According to HSE06, CsBiSTe (R3m) has a calculated Eg^dir of 2.025 eV, a VRH shear modulus G of 16.56 GPa, an E_VRH of 42.24 GPa, an elastic constant C11 of 54.43 GPa, an elastic constant C12 of 18.78 GPa and an elastic constant C13 of 19.95 GPa. At the HSE06 level, YScC (P2/m) (ε_[010] = +2.4%, uniaxial) shows an average volume per atom of 20.6 Å³/atom. According to PBEsol, TaNb3 (P2/m) (on the lattice of TaMo3) has an electron-phonon coupling parameter of 1.062 and a 300 K electron mean free path of 3.447 nm. According to r²SCAN, NbWB2 (Pmc21) has a mean Bader effective charge QB of Nb of 1.26 e, a mean Bader effective charge QB of W of 0.63 e and a mean Bader effective charge QB of B of -0.95 e. At the r²SCAN+rVV10 with HSE06 band edges level, substitutional nickel on the copper site in Cu2CdSiTe2Se2 (Fmm2) shows a donor level (+1/0) above Ev of 0.49 eV and a donor level (+1/0) below Ec of 0.69 eV. According to MACE-MPA-0 (machine-learned potential), PdAuNiSn2 (P3m1) ((10-10) biaxial strain, ε = +0.5%) has an average volume per atom of 18.9 Å³/atom. At the mBEEF level, 2H-silicon carbide shows an average volume per atom of 10.2 Å³/atom. Measurements on SiC (P63mc) find a volume of 10.34 Å³/atom (diffraction). According to r²SCAN, the (30-32) face of LuPtSn (P-62m) has a workfunction of 3.99 eV. At the r²SCAN+U level, columbite-type nickel metavanadate shows a MFP above which phonons contribute half of κL at room temperature from the Boltzmann transport equation with r²SCAN+U of 27.7 nm and a r2SCAN+U BTE 4ph share of heat-carrying phonon scattering at room temperature of 4.5 %. According to r²SCAN, MgCu2Zn6 (Immm) has a σ_abs/V for a small spherical nanoparticle in water at λ = 400–700 nm of 10 μm²/μm³ and a σ_abs/V for a small spherical nanoparticle in water at λ = 700–1350 nm of 3.0 μm²/μm³. At the r²SCAN level, Ta2Pt9In (P4/mmm) shows an ε2 at 3 eV excluding the intraband (Drude) term of 28 and an ε2 at 5 eV excluding the intraband (Drude) term of 8.5. According to r²SCAN, PrZn2 (Imma) has a N(EF) of 0.82 per eV per atom.